Crystal & Symmetry & System & expt. & Functional & Remark & Result \\
\hline
Y₂WO₆ & P2₁2₁2₁ & N_O defect, site at 0.18 0.64 0.82, multiplicity 4, Wyckoff letter a & - & r²SCAN with HSE06 band edges & further charges may be stable & emission width at 300 K (electron capture at charge 0) 0.74 eV \\
YLuTa2O8 & C2 & - & - & DFT (LDA) & doubtful: it includes the strain energy of another functional's geometry & energy of formation -3.64 eV per atom \\
LaRh₃Si₂ & Imma & - & - & DFT (r2SCAN) & - & nearest neighbours (Rh–Si) 2.42 Å; nearest neighbours (La–Rh) 3.13 Å \\
ScNbO₄ & C2/c & - & - & DFT (PBEsol) & - & lowest optical phonon at the zone centre (negative if imaginary) 111.4 cm⁻¹; mean lattice thermal conductivity at 300 K 3.860 W/(m K); mean lattice thermal conductivity at 300 K with a single isotope of each element 3.861 W/(m K); mean electronic relative permittivity 5.691; long-wavelength refractive index (mean over directions) 2.386 \\
Sc2Te3 & C2/m & - & - & r²SCAN and r²SCAN+rVV10 & - & highest polar longitudinal frequency 267 cm-1 \\
ZnCrIrO6 & P42nm & - & - & DFT (r2SCAN) & - & sizes of spin moments (with spin-orbit coupling, Cr) 1.66 μB; sizes of spin moments (with spin-orbit coupling, Ir) 0.35 μB \\
PtTe homobilayer & - & - & - & r²SCAN+rVV10 & this method failed a lab check: work of separation & work of separation 0.709 J/m² \\
HfZrO₄ & Pc & Al_Zr–Hᵢ, modeled as an ordered alloy & - & hybrid DFT (HSE06) & - & transition level above valence band (+1/0) 0.49 eV; transition level below conduction band (+1/0) 5.09 eV; transition level above valence band (0/-2) 4.42 eV; transition level below conduction band (0/-2) 1.17 eV \\
Ca₂AuN & R3m & - & - & DFT (r2SCAN) & has imaginary modes; without LO-TO splitting & top optical phonon 402 cm⁻¹ \\
NbO2 & Pa-3 & - & NbO2 (I41/a): density 5.9 g/cm³ (single crystal, 293 K) & DFT (r2SCAN) & - & density 6.429 g/cm³; mean distance to the nearest neighbour 2.065 Å; lattice constant a 5.053 Å; mean distance from the Nb site to its 6 nearest neighbours 2.065 Å \\
MgHg₃S₄ & P-43m & S_Hg defect & - & r²SCAN+rVV10 with HSE06 band edges & - & transition level above valence band (+3/+2) 0.09 eV; transition level below conduction band (+3/+2) 1.28 eV; transition level above valence band (+2/+1) 0.39 eV; transition level below conduction band (+2/+1) 0.98 eV; transition level above valence band (+1/0) 0.70 eV; transition level below conduction band (+1/0) 0.67 eV \\
CoSbS & Pmn2₁ & lattice fixed to that of CoAsS & - & DFT (PBEsol) & - & lowest optical phonon at the zone centre (negative if imaginary) 131.4 cm⁻¹ \\
La₃Rh₄Sn₁₃ & Pm-3n & (111) facet, outermost layer 3 Sn, subsurface Sn and 3 Sn & - & DFT (r2SCAN) & - & work function 4.15 eV \\
FeGaTeO₆ & P-31c & - & - & r²SCAN+U & - & mean on site force constant (Fe) 180 N/m; mean on site force constant (Ga) 294 N/m; mean on site force constant (Te) 738 N/m; mean on site force constant (O) 241 N/m \\
CuNbO₃ & P2₁/c & +1.6% biaxial strain parallel to (100), zero out-of-plane strain & - & hybrid DFT (HSE06) & - & onset of strong absorption (10 per μm) 2.315 eV; reflectance at 589 nm 28.43 %; refractive index at 589 nm 3.282; extinction coefficient at 589 nm 0.093; refractive index at 193 nm 2.543; extinction coefficient at 193 nm 1.206 \\
Li2WO4 & R-3 & - & a = 14.361, c = 9.602 Å (diffraction) & DFT (LDA) & - & lattice constant a 14.043 Å; lattice constant c 9.379 Å \\